Simulation summary

compound; space group; case; theory; remark; result; experiment
GaAl2P2As; I-4m2, No. 119; -; PBEsol; -; theoretical energy band gap 1.40 eV; -
In7GeIrO8; F-43m; -; r2SCAN; -; magnetization M 0.00 Bohr magnetons per atom; -
MgZn3O4; P3m1; -1% uniaxial strain along [0001]; HSE06@PBE; -; theoretical energy band gap 2.90 eV; Mg0.25Zn0.75O (alloy, wurtzite, P63mc): band gap = 3.8 eV (film, 300 K, optical absorption)
LuIr2; Fd-3m; -; r2SCAN; -; magnetization M 0.00 Bohr magnetons per atom; -
Mg3Au; Pm-3n, No. 223; -; r2SCAN; -; average volume per atom 19.1 Å³ per atom; Mg3Au (P-3c1): volume = 19.96 Å³/atom (diffraction)
wurtzite aluminum nitride; P6_3mc, No. 186; -; PET-MAD-S 1.6+D3(BJ) (machine-learned potential); -; "κ_l,avg (300 K) 281.3 W/(m K); κ_L perpendicular to c at 300 K 283.9 W/(m K); lattice thermal conductivity in the c direction at 300 K 275.9 W/(m K); lattice thermal conductivity (κ_xx + κ_yy + κ_zz)/3 at 300 K with one isotope per element 281.6 W/(m K)"; thermal conductivity = 285 W/(m K) (hexagonal), thermal conductivity = 2.85 W/(cm K) (wurtzite, 300 K, highest measured value), thermal conductivity = 285 W/(m K) (295 K)
K12Fe24O41; P-3m1, No. 164; -; r2SCAN+U; the magnetic order is undecided; maximum local magnetic moment 3.97 μ_B; -
TiO2; R-3m; -; PBEsol; doubtful; reciprocal of the direction-averaged inverse hole effective mass 1.290 mₑ; TiO2 (anatase, I41/amd): hole mass = 0.8 m_e